First-principles data

With G0W0 with spin-orbit coupling, we obtain for chalcopyrite magnesium silicon arsenide [I4̄2d, #122] a calculated Eg of 2.08 eV. In the lab, it shows a band gap of 1.83 eV.
Calculations on H in an interstitial position in LaSrAsSe [R3m, #160] (in the growth that favours it most) with r2SCAN+rVV10 with HSE06 band edges yield a defect formation energy at the valence band maximum (q = +1) of 0.26 eV and a defect formation energy at the valence band maximum (q = -1) of 2.49 eV.
With HSE06, we obtain for InCa₃O [Pm3̄m, #221] a DOS near EF (about ±0.4 eV) of 0.379 states/eV per atom.
Calculations on Fe incorporated on the Mg sublattice in ordered Mg₀.₅Hg₀.₅O [R3̄m, #166] (in equilibrium with the phases into which the crystal would decompose) with r2SCAN with HSE06 band edges yield a defect formation energy at the valence band maximum (q = -1) of 4.80 eV.